Computed values

At the DFT-r2SCAN level, KOCN (potassium cyanate) (Ima2) shows a K0 of 25 GPa. At the PET-MAD-S 1.6 (machine-learned potential) level, Sb4SeSTe4 (Pm) shows a K0 of 20 GPa. According to DFT (LDA), rock-salt lead(II) sulfide (under an applied pressure of 2 GPa) has a K0 of 74 GPa. Experiment gives PbS (Fm-3m) at ambient pressure a bulk modulus of 52.9 GPa. According to DFT-PBE, FeBe2H6 (Fm-3m) has a K0 of 95 GPa. At the DFT-r2SCAN level, LiPt2Si (I4/mmm) (no spin) shows a K0 of 191 GPa. According to r2SCAN+rVV10, intermetallic LuPtSn (P-62m) has a K0 of 131 GPa. At the DFT-PBEsol level, lanthanum scandium nitride (La3ScN) (Pm-3m) shows a K0 of 61 GPa. At the DFT-r2SCAN level, europium nickel oxide (EuNiO2) (P4/mmm) shows a K0 of 153 GPa. At the DFT-r2SCAN level, Hf2CO (R-3m) shows a K0 of 221 GPa. At the DFT-r2SCAN level, intermetallic PrPd2Ag7 (P4/mmm) shows a K0 of 102 GPa. At the r2SCAN+rVV10 level, Nb2Rb2O5S (P4mm) shows a K0 of 70 GPa. According to PET-OMAD-S (machine-learned potential), Al2SbAs (P-4m2) has a K0 of 58 GPa. At the PET-OMat-S (machine-learned potential) level, hafnium tantalum carbide (HfTa2C3) (P-3m1) shows a K0 of 281 GPa. At the DFT-PBE level, Li4SeS (R-3m) (1 + 1 superlattice) shows a K0 of 37 GPa. At the DFT-r2SCAN level, MnP-type nickel germanide shows a K0 of 149 GPa. At the DFT-PBE level, Zr3OS (Cmcm) shows a K0 of 147 GPa. At the SevenNet-l3i5 (machine-learned potential) level, Hf3Ti5Si8 (Pm) shows a K0 of 148 GPa. At the r2SCAN+U level, FeAl2O4 (I41/amd) shows a K0 of 206 GPa. As measured, FeAl2O4 (Fd-3m) has a bulk modulus of 211 GPa. At the DFT-r2SCAN level, Co3Sc3Ge2Si (P-62m) shows a K0 of 120 GPa. According to DFT-PBE, alpha-aluminum oxide (R-3c) has a K0 of 230 GPa. Experimentally, it has a bulk modulus of 253 GPa (trigonal). According to PET-OMat-S (machine-learned potential), titanium molybdenum vanadium carbide (TiMoVC2) (R3m) has a K0 of 225 GPa. According to DFT-PBEsol, cubic aluminum phosphide has a K0 of 87 GPa. In the lab, it shows a bulk modulus of 95 GPa. According to DFT-PBEsol, B3 zinc oxide (under an applied pressure of 15 GPa) has a K0 of 211 GPa. Experimentally, ZnO (wurtzite, P63mc) at ambient pressure has a bulk modulus of 144 GPa (Voigt average from measured single-crystal stiffnesses). At the EAM (force field) level, intermetallic TaWMo2 (P2/m) shows a K0 of 261 GPa. At the DFT-PBEsol level, rock-salt yttrium monosulfide shows a K0 of 104 GPa. Experimentally, it has a bulk modulus of 96.95 GPa. According to PET-OMAD-S (machine-learned potential), zirconium nickel silicide (ZrNi2Si2) (I4/mmm) has a K0 of 167 GPa. At the DFT (LDA) level, B1 lead selenide shows a K0 of 59 GPa. Experimentally, it has a bulk modulus of 48.5 GPa. At the PET-OMAD-S (machine-learned potential) level, rock-salt strontium telluride shows a K0 of 32 GPa. Experiment gives it a bulk modulus of 40 GPa (powder, high-pressure X-ray diffraction). At the DFT-r2SCAN level, intermetallic Zr3Pd2CuGa3 (P-62m) shows a K0 of 143 GPa. According to DFT-r2SCAN, intermetallic Ir3AgZn4 (Im-3m) has a K0 of 203 GPa. According to DFT-PBE, intermetallic TmIn3 (Pm-3m) has a K0 of 55 GPa. According to DFT-PBEsol, intermetallic MoRu2Al (Fm-3m) has a K0 of 266 GPa.